Calculated properties

At the r²SCAN level, orthorhombic Ag2GeO3 (space group P212121) shows an elastic stiffness constant C11 of 120 GPa, an elastic stiffness constant C12 of 80.7 GPa, an elastic stiffness constant C13 of 91.5 GPa, an elastic stiffness constant C22 of 91.1 GPa, an elastic stiffness constant C23 of 78.5 GPa and an elastic stiffness constant C33 of 115 GPa.

According to HSE, Si on N's site in Si2ON2 (space group Cmc21) (remark: further charges may be stable) has an E(+3/+1) - E_VBM of 1.07 eV, an E_CBM - E(+3/+1) of 5.51 eV, an E(+1/0) - E_VBM of 1.69 eV, an E_CBM - E(+1/0) of 4.90 eV, an E(0/-1) - E_VBM of 3.06 eV and an E_CBM - E(0/-1) of 3.53 eV.

According to r²SCAN, cubic LiLuCuAl (space group F-43m) has a g(EF) of 0.11 per eV per atom.

According to HSE06+SOC, electrons in the conduction band of beta-RhBi2 has a thermoelectric power (TEP) at 900 K with doping of 1e+18 per cubic centimetre of 7 μV K⁻¹, a thermoelectric power (TEP) at 900 K with doping of 1e+19 per cubic centimetre of 7 μV K⁻¹, a thermoelectric power (TEP) at 900 K with doping of 1e+20 per cubic centimetre of 2 μV K⁻¹ and a thermoelectric power (TEP) at 900 K with doping of 1e+21 per cubic centimetre of -33 μV K⁻¹.

According to r²SCAN, AuTi5N4 (space group R-3m) has a bulk elastic modulus of 239 GPa.

At the PET-MAD-S 1.6 (machine-learned potential) level, K2HgSiSSe3 (space group Cm) shows an enthalpy of formation of -0.9 eV per atom.

According to r²SCAN, orthorhombic perovskite CaZrO3 has a bulk elastic modulus of 163 GPa. Measurements on it find a bulk modulus of 154 GPa (GdFeO3-type perovskite, isothermal, from high-pressure compression).

At the GGA-PBEsol level, AlB2-type VB2 shows a frequency of the lowest Γ-point optical mode (negative values denote imaginary frequencies) of 487.8 cm^-1.

According to r²SCAN, monoclinic MgAg6In5 (space group C2/m) has a bare conduction-electron plasma energy Ep of 7.40 eV, an unscreened plasma energy (minimum over polarisation directions) of 6.48 eV, a lowest bulk plasmon energy of 9.20 eV, a Q_LSP (−ε′/ε″) at 633 nm of 1.6, a fraction of incident sunlight absorbed by an opaque specimen of 16 % and a light transmittance τv of a 10 nm layer of 24 %.

According to r2SCAN+SOC, C10H9N3O3 (space group P-1) has a spin splitting ΔEVB of 0.00 meV, a valence-band spin-splitting constant of 0.00 eV Å, a conduction-band spin splitting Δc of 0.00 meV and a coefficient α of the linear-in-k spin splitting in the conduction band of 0.00 eV Å.

According to r²SCAN, Sr2RhPtN (space group P4/mmm) has a calculated band-gap energy (incl. SOC) of 0.00 eV.

At the r²SCAN level, BaCd(SeO4)2 (space group R-3) shows a principal EFG component Vzz at the Se site of -0.85 ×10²¹ V/m² and a ηQ(Se) of 0.00.

At the HSE level, the orthorhombic Hg2GeO4(111) surface (space group Fddd) (outermost layer Hg, subsurface O, from the bulk band edges) shows a surface ionization potential of 7.7 eV.

According to HSE, YFeAl2 (space group Cmcm) (remark: doubtful: the run may have ended in a false, metastable or unconverged electronic or spin state) has a frequency of the lowest Γ-point optical mode (negative values denote imaginary frequencies) of -282.4 cm^-1.

At the PET-OMAD-S (machine-learned potential) level, WRh2Al (space group P4/mmm) shows a frequency of the lowest Γ-point optical mode (negative values denote imaginary frequencies) of 131.1 cm^-1.

At the r²SCAN level, Ca3NiCu8 (space group R-3m) shows a principal EFG component Vzz at the Ni site of -3.50 ×10²¹ V/m², a ηQ(Ni) of 0.00, a modulus of the nickel nuclear quadrupole coupling e²Qq/h of 13.7 MHz and a position of the highest-frequency peak in the nickel NQR spectrum of 6.86 MHz.

At the GGA-PBEsol level, a free-standing 2D crystal of monoclinic Hf2Se3Te (space group Pm) (1 layer) shows a near-Fermi-level density of states (DOS, window half-width ≈ 0.2 eV) of 0.136 states/eV per atom.

At the r²SCAN level, triclinic CuZnP2O7 (space group P-1) shows an energy above the hull (EAH) of 0.0 meV atom⁻¹, an atomization energy per atom of 4.91 eV per atom and a density of 4.23 g/cm3.

According to r2SCAN with HSE06 band edges, the Li_{Sr} defect in monoclinic Sr2Ge3O8 (space group C2/m) (in the growth that favours it most) has a defect formation enthalpy with the Fermi energy at midgap of 0.44 eV.

At the r2SCAN with HSE06 band edges level, the Li_{Mg} defect in olivine-type Mg2SiS4 (site 4c at 0.23 0.25 0.49) shows an emission bandwidth at room temperature for electron capture by a center of charge 0 of 0.42 eV.

According to r²SCAN, LaBiS (space group P4/nmm) has a temperature coefficient of resistance (TCR) at room temperature of 0.35 % per K, an electrical resistivity at 77 K of 2.8 μΩ-cm, a ρ_wire (8 nm, 300 K, best of three axes) of 39 μΩ-cm, a current-weighted MFP at room temperature of 20 nm, a Drude relaxation time at room temperature of 13 fs and an electronic contribution to the thermal conductivity at room temperature (Wiedemann–Franz law) of 50 W/(m K).

According to GGA-PBEsol, body-centered tetragonal ZnO (remark: without LO-TO splitting) has a highest Γ-point phonon frequency of 572 cm^-1. In experiments on ZnO (P63mc), the highest zone-centre phonon is 551.7 cm⁻¹ (single crystal, 10 K, inelastic neutron scattering).

At the r²SCAN level, orthorhombic Rb2Bi3 (space group Immm) shows an enthalpy of formation of -0.4 eV per atom.

According to r2SCAN+rVV10, tetragonal Tl5Br4F (space group I4/mmm) has an energy above the hull (EAH) of 91 meV atom⁻¹, an atomization energy per atom of 2.91 eV per atom, a density of 6.95 g/cm3 and a SOC-corrected formation energy of -0.966 eV per atom.

According to r²SCAN, orthorhombic KAsHf2O6 (space group Amm2) (at 3 GPa) has a calculated energy band gap of 3.8 eV.

According to r2SCAN and r2SCAN+rVV10, CsTlBr4 (space group P212121) has an electronic part of the relative permittivity (εel) of 3.57, an ionic contribution to the dielectric constant of 3.47, an optical index n of 1.89, a birefringence of 0.007, a sub-bandgap reflectance of 0.095 and an electronic contribution to the polarizability of 24.3 Å³ per formula unit.

According to r²SCAN, hexagonal Y2Ni2GeSi (space group P-6m2) has a magnetization M of 0.1 μ_B/atom.

At the r2SCAN+SOC level, positive charge carriers (holes) in cubic RuSe2 (space group Pa-3) (remark: The undoped crystal's own electrons and holes change the coefficient by 10 μV/K or more up to 10¹⁹ per cm³ at 600 K and up to 10²⁰ at 900 K, and the second set's often at heavier doping and lower temperature too. Those values, of which some even have their sign reversed, hang on the gap, and on giving electrons and holes the same relaxation time. r2SCAN usually makes a gap too narrow. HSE06 gives these bands a gap of 1.24 eV) shows a (S²σ/τ)_max at room temperature of 34 ×10¹⁰ W/(m K² s), a (S²σ/τ)_max at T = 600 K of 53 ×10¹⁰ W/(m K² s) and a (S²σ/τ)_max at T = 900 K of 58 ×10¹⁰ W/(m K² s).

At the r²SCAN level, tetragonal CuMo7 (space group P4/mmm) shows an atomic volume of 15 Å³/atom.

At the r²SCAN level, orthorhombic Y3NbN4 (space group Cmmm) shows a bare conduction-electron plasma energy Ep of 4.73 eV, an unscreened plasma energy (minimum over polarisation directions) of 4.31 eV, a lowest bulk plasmon energy of 2.05 eV, an extent of the optically clear region above the plasmon energy of 0.28 eV, a Q_LSP (−ε′/ε″) at 633 nm of 0.50 and a fraction of incident sunlight absorbed by an opaque specimen of 49 %.

According to r²SCAN, KTl2TmF6 (space group P21/c) has an enthalpy of formation of -3.2 eV per atom.

At the r2SCAN+rVV10 with HSE06 band edges level, Eu on Sb's site in ScSbTe3 (space group Pnma) (remark: further charges may be stable) shows a number of unpaired electrons in the 0 charge state of 6 and a number of unpaired electrons in the -1 charge state of 7.